1. monoclinic Cu2 Hg1 S3 Se1 Sn1 (Cm, No. 8), Cl on the Se site (Cl_Se), 1 in 4: DFT (r2SCAN) length of lattice vector a 7.978 Å, lattice parameter b 7.982 Å, c-axis length 6.793 Å, ⟨d⟩ from the doped site to its 4 NNs 2.693 Å, per-atom volume change ΔV/V_0 0.588 %
2. rhombohedral Cd3 Hg1 S7 Zn3 (R3m, No. 160): DFT (r2SCAN) length of lattice vector a 3.994 Å, c-axis length 69.58 Å
3. YPd2Zn4 (P42/mnm): DFT (r2SCAN) length of lattice vector a 7.356 Å, c-axis length 4.289 Å, calculated density 8.060 g/cm3, ⟨d_NN⟩ 2.606 Å, shortest interatomic contact 2.555 Å
4. orthorhombic Mg4 S1 Se3 (Pmn21, No. 31): DFT (r2SCAN) length of lattice vector a 8.347 Å, lattice parameter b 7.228 Å, c-axis length 6.721 Å
5. hexagonal Laves phase LaOs2: r2SCAN0 length of lattice vector a 5.269 Å, c-axis length 9.446 Å [measured: a = 5.419, c = 9.083 Å (MgZn2 type (C14))]
6. tetragonal Al1 Co1 Ge1 (P4/nmm, No. 129), Sn on the Ge site (Sn_Ge), 1 in 8: DFT (r2SCAN) length of lattice vector a 3.956 Å, c-axis length 5.519 Å, ⟨d⟩ from the doped site to its 10 NNs 2.734 Å, per-atom volume change ΔV/V_0 2.337 %
7. orthorhombic O2 Te1 (P212121, No. 19), Ni on the Te site (Ni_Te), 12.5% Ni: DFT (r2SCAN) length of lattice vector a 4.267 Å, lattice parameter b 5.149 Å, c-axis length 8.536 Å, ⟨d⟩ from the doped site to its 4 NNs 1.960 Å, per-atom volume change ΔV/V_0 -0.623 %
8. BeSO4 (I-4): hybrid DFT (HSE06) length of lattice vector a 4.569 Å, c-axis length 6.915 Å [measured: a = 4.493, c = 6.894 Å (tetragonal)]
9. BaLaCuO4 (Fmm2): DFT (r2SCAN) length of lattice vector a 5.508 Å, lattice parameter b 5.509 Å, c-axis length 12.96 Å, calculated density 6.821 g/cm3, ⟨d_NN⟩ 2.168 Å, average nearest-neighbor distance around Cu (CN = 6) 2.030 Å
10. trigonal C2 Na2 Pd1 (P-3m1, No. 164), -2.4% uniaxial strain along [0001]: hybrid DFT (HSE06) length of lattice vector a 4.504 Å, c-axis length 5.127 Å, calculated density 3.252 g/cm3, ⟨d_NN⟩ 1.945 Å, shortest Pd nearest-neighbour distance 1.940 Å, longest center-to-vertex distance in the Pd coordination polyhedron 1.940 Å [measured: unstrained C2 Na2 Pd1 (P-3m1): a = 4.464 Å (powder diffraction)]
11. hexagonal Co3N, -2.25% biaxial strain in the (11-20) plane: DFT-PBEsol length of lattice vector a 4.418 Å, c-axis length 4.177 Å, calculated density 8.778 g/cm3, ⟨d_NN⟩ 1.828 Å, shortest N nearest-neighbour distance 1.828 Å, longest center-to-vertex distance in the N coordination polyhedron 1.852 Å [measured: unstrained Co3N (hexagonal close-packed): density = 7.92 g/cm³]
12. monoclinic Cs1 H2 N1 (Cm, No. 8): hybrid DFT (HSE06) length of lattice vector a 7.628 Å, lattice parameter b 4.993 Å, c-axis length 4.377 Å, calculated density 3.146 g/cm3, ⟨d_NN⟩ 1.516 Å, lattice angle β of the conventional cell 109.4 ° [measured: Cs1 H2 N1 (P4/nmm): density = 3.7 g/cm³]
13. SrPdAs (P63/mmc): DFT (r2SCAN) length of lattice vector a 4.280 Å, c-axis length 8.976 Å [measured: a = 4.242, c = 9.01 Å (295 K, powder XRD)]
14. wurtz-stannite MgCu2SiS4, +0.75% biaxial strain in the (100) plane: hybrid DFT (HSE06) length of lattice vector a 7.510 Å, lattice parameter b 6.513 Å, c-axis length 6.241 Å, calculated density 3.348 g/cm3, ⟨d_NN⟩ 2.221 Å, shortest Mg nearest-neighbour distance 2.437 Å [measured: MgCu2SiS4 (Pmn21): a = 7.563, b = 6.448, c = 6.179 Å (293 K, diffraction, on the paper's own axes); unstrained MgCu2SiS4 (orthorhombic, Pmn21): density = 3.392 g/cm³ (from X-ray cell)]
15. rhombohedral Al6 Ga1 N3 P4 (R3m, No. 160): DFT (r2SCAN) length of lattice vector a 3.544 Å, c-axis length 61.80 Å, calculated density 2.945 g/cm3, ⟨d_NN⟩ 2.091 Å
16. pyrite-type ZnS2: r2SCAN0 length of lattice vector a 5.941 Å [measured: a = 5.954 Å (pyrite, synthesized under high pressure)]
17. monoclinic I6 Te1 Tl2 (P21/c, No. 14): vdW-DF-cx length of lattice vector a 7.611 Å, lattice parameter b 8.235 Å, c-axis length 13.475 Å, lattice angle β 123.60 ° [measured: a = 7.765, b = 8.174, c = 13.756 Å (X-ray powder diffraction, on the paper's own axes)]
18. orthorhombic C4H12Si (Pnma, No. 62), at 4 GPa: HSE06+D3 length of lattice vector a 11.92 Å, lattice parameter b 7.202 Å, c-axis length 5.753 Å, calculated density 1.186 g/cm3, ⟨d_NN⟩ 1.132 Å, shortest C nearest-neighbour distance 1.085 Å [measured: C4H12Si (Pnma): a = 13.131, b = 8.198, c = 6.329 Å (single crystal, 100 K, single-crystal X-ray diffraction, on the paper's own axes)]
19. monoclinic Sb5 Sc6 Se1 (C2/m, No. 12): DFT (r2SCAN) length of lattice vector a 7.128 Å, lattice parameter b 12.33 Å, c-axis length 7.125 Å, calculated density 5.386 g/cm3, ⟨d_NN⟩ 2.881 Å, lattice angle β of the conventional cell 109.5 °
20. monoclinic Ag2 S1 (C2/m, No. 12): rVV10 (remark: doubtful) length of lattice vector a 8.106 Å, lattice parameter b 4.320 Å, c-axis length 7.009 Å
21. AgNi4Sn (F-43m): DFT (r2SCAN) length of lattice vector a 6.800 Å, calculated density 9.744 g/cm3, ⟨d_NN⟩ 2.542 Å, average nearest-neighbor distance around Ni (CN = 6) 2.404 Å
22. tetragonal Cr1 Na2 O4 (I-42m, No. 121): DFT (r2SCAN) length of lattice vector a 5.504 Å, c-axis length 8.019 Å
23. orthorhombic Au2 Mg8 Pd1 (Immm, No. 71), Zn on the Mg site (Zn_Mg) (next to 2 Au, 8 Mg and 2 Pd), 1 in 32: DFT (r2SCAN) length of lattice vector a 4.469 Å, lattice parameter b 7.442 Å, c-axis length 12.53 Å, ⟨d⟩ from the doped site to its 12 NNs 2.910 Å, per-atom volume change ΔV/V_0 -0.651 %
24. monoclinic Cs2 K1 Mg2 Te4 Tl1 (Cm, No. 8): hybrid DFT (HSE06) length of lattice vector a 19.99 Å, lattice parameter b 4.782 Å, c-axis length 9.998 Å, calculated density 4.113 g/cm3, ⟨d_NN⟩ 3.109 Å, lattice angle β of the conventional cell 115.5 °
25. ZrTa2AlC2 (P63/mmc): DFT (r2SCAN) length of lattice vector a 3.164 Å, c-axis length 19.27 Å, calculated density 10.02 g/cm3, ⟨d_NN⟩ 2.310 Å
26. tetragonal Al3 Ti1 (I4/mmm, No. 139), Re on the Ti site (Re_Ti) (site 1 of 2), 12.5% Re: DFT (r2SCAN) length of lattice vector a 3.842 Å, c-axis length 33.37 Å, ⟨d⟩ from the doped site to its 12 NNs 2.771 Å, per-atom volume change ΔV/V_0 -1.128 %
27. monoclinic O6 Pb2 Sn1 Zr1 (Pm, No. 6), +1.5% biaxial strain in the (001) plane: DFT (r2SCAN) length of lattice vector a 4.232 Å, lattice parameter b 4.187 Å, c-axis length 8.206 Å, calculated density 8.228 g/cm3, ⟨d_NN⟩ 2.108 Å, shortest O nearest-neighbour distance 1.998 Å
28. monoclinic Ba2 Mg1 S4 Sr1 (P2/m, No. 10): hybrid DFT (HSE06) length of lattice vector a 7.367 Å, lattice parameter b 4.269 Å, c-axis length 7.397 Å, calculated density 3.895 g/cm3, ⟨d_NN⟩ 2.924 Å, lattice angle β of the conventional cell 109.4 °
29. LaIrCoO6 (P312), at 4 GPa: DFT-PBEsol length of lattice vector a 5.019 Å, c-axis length 5.039 Å, calculated density 7.341 g/cm3, ⟨d_NN⟩ 1.924 Å, shortest Ir nearest-neighbour distance 1.937 Å, longest center-to-vertex distance in the Ir coordination polyhedron 1.937 Å
30. orthorhombic Ga2 In1 N6 Sc3 (Amm2, No. 38), -2% biaxial strain in the (001) plane: DFT (r2SCAN) length of lattice vector a 4.476 Å, lattice parameter b 3.521 Å, c-axis length 19.23 Å, calculated density 5.185 g/cm3, ⟨d_NN⟩ 2.056 Å, shortest N nearest-neighbour distance 1.988 Å
31. hexagonal close-packed Lu: r2SCAN+rVV10 length of lattice vector a 3.456 Å, c-axis length 5.568 Å [measured: a = 3.5, c = 5.55 Å (cph)]
32. D023 HfAl3: BEEF-vdW length of lattice vector a 3.996 Å, c-axis length 17.163 Å [measured: a = 3.989, c = 17.156 Å (ZrAl3 type)]